When rock-salt LiCl ((110) plane strained biaxially by +1.5%) is calculated with GGA-PBEsol, the cell volume per atom is 16.6 Å^3/atom. In experiments on unstrained LiCl (Fm-3m), the volume is 17.00 Å³/atom (diffraction). When HgSrSi (P63/mmc) is calculated with r2SCAN+rVV10, the crystal density is 6.79 g/cm³, the cohesive energy is 3.01 eV/atom and the DOS at the Fermi level is 0.194 per eV per atom. When MgZnO2 (P-6m2) (-1% biaxial strain in the (0001) plane) is calculated with PET-MAD-S 1.6 (machine-learned potential), the E_strained − E_unstrained is 1.760 meV per atom and the mean in-plane normal stress in the tension-positive convention is -2.602 GPa. We ran r2SCAN+rVV10 on BaYCuSe3 (Cmcm) and found that its E_f is -1.86 eV/atom. When the (11-20) surface of InGaAsBi (R3m) (11.0 Å film) is calculated with r²SCAN, the mean distance to the closest neighbouring atom is 2.565 Å, the film thickness (nucleus to nucleus) is 9.541 Å and the minimum distance between any two atoms is 2.412 Å. We ran r2SCAN+rVV10 with independent particles and r2SCAN+rVV10's gap, where absorption reaches 1 per μm on InLuCsAsTe2 (Cmcm) and found that its photon energy at which the absorption coefficient reaches 1 μm⁻¹ is 1.77 eV. When Zn2CaSr3N4 (Amm2) is calculated with optB88-vdW (remark: doubtful: it includes the strain energy of another functional's geometry), the E_f is -0.79 eV/atom. We ran PBE0@PBE on carobbiite (KF) and found that its computed E_gap is 9.25 eV. As measured, it has a band gap of 10.7 eV (rocksalt). We ran DFT-LDA on chalcopyrite AlCuTe2 and found that its E_f is -0.30 eV/atom. When breithauptite (NiSb) (P63/mmc) is calculated with GGA-PBEsol, the cell volume per atom is 16.8 Å^3/atom. Measurements on it find a volume of 17.28 Å³/atom (diffraction). When TlSe-type InTlS2 (element: Tl) is calculated with PET-MAD, harmonic (on a structure that the potential relaxed and DFT didn't), the minimum optical mode frequency at Γ from a machine-learning force field (MLFF, imaginary modes negative) is -10 1/cm, the ML-potential frequency of the top Gamma-point phonon excluding the LO shift is 332 1/cm, the minimum phonon frequency over cell-doubling q-points with a machine-learned interatomic potential (negative values denote imaginary frequencies) is -12 1/cm, the most negative phonon frequency (MLIP, 0 if no imaginary modes) is -12 1/cm and the phonon ω_max (MLIP) is 332 1/cm. When AlB2-type ZrB2 (P6/mmm) is calculated with r²SCAN, the magnetic moment is 0.00 Bohr magnetons per atom. We ran r²SCAN on IrKCl2F4 (C2/c) and found that its crystal density is 4.04 g/cm³ and its cohesive energy is 3.51 eV/atom. When V8H3 (I-4m2) is calculated with r²SCAN, the crystal density is 5.97 g/cm³, the energy relative to competing phases is 26 meV per atom, the cohesive energy is 4.16 eV/atom and the DOS at the Fermi level is 0.89 per eV per atom. When HgCa2 (Pnma) is calculated with r²SCAN, the fraction of incident solar radiation absorbed by a flat surface is 34 %, the localised surface plasmon Q factor (−ε1/ε2) for 350 nm light is 0.17, the optical reflectance for 350 nm light is 31 %, the visible light transmittance of a film 10 nm thick is 41 % and the reflectance contrast between polarisations at 350 nm is 19 points. We ran PBE, for the best-conducting or the mean polarisation on Pb2Pd (Fm-3m) (wavelength: 633, thickness: 10) and found that its lowest plasmon energy for the electric field along the most conductive direction or averaged over directions is 11.50 eV. When MnZn3O4 (P3m1) is calculated with r2SCAN+U+rVV10, the cell volume per atom is 12.1 Å^3/atom. When ordered ZnSe0.5Te0.5 (P-4m2) is calculated with Stillinger-Weber (force field), the cell volume per atom is 25.6 Å^3/atom. When MgAgF3 (R-3c) is calculated with r2SCAN+rVV10, the E_f is -2.80 eV/atom. When Heusler SnPd2Sc is calculated with DFT-LDA, the electronic density of states near the Fermi level (within about 0.2 eV) is 0.480 states/eV per atom, the average vF is 4.895 10⁵ m/s, the modulus of rigidity (Hill average) is 36.36 GPa, the E_Hill is 101.2 GPa, the C11 is 172.8 GPa and the C12 is 147.6 GPa. We ran r²SCAN on TlLa3C (Pm-3m) and found that its crystal density is 7.29 g/cm³, its cohesive energy is 4.72 eV/atom and its DOS at the Fermi level is 0.55 per eV per atom. When Ti2CGe MAX phase (P63/mmc) (+1.5% [0001] uniaxial strain) is calculated with RPBE, the cell volume per atom is 13.9 Å^3/atom. When CuCa26S27 (I4/mmm) is calculated with r²SCAN, the crystal density is 2.65 g/cm³, the energy relative to competing phases is 32 meV per atom and the cohesive energy is 4.90 eV/atom. When a sheet of Ga4Te2SeS (Pm) (N = 2 layers) is calculated with PET-OMAD-S+D3(BJ) (machine-learned potential), the cleavage energy is 0.47 J m⁻².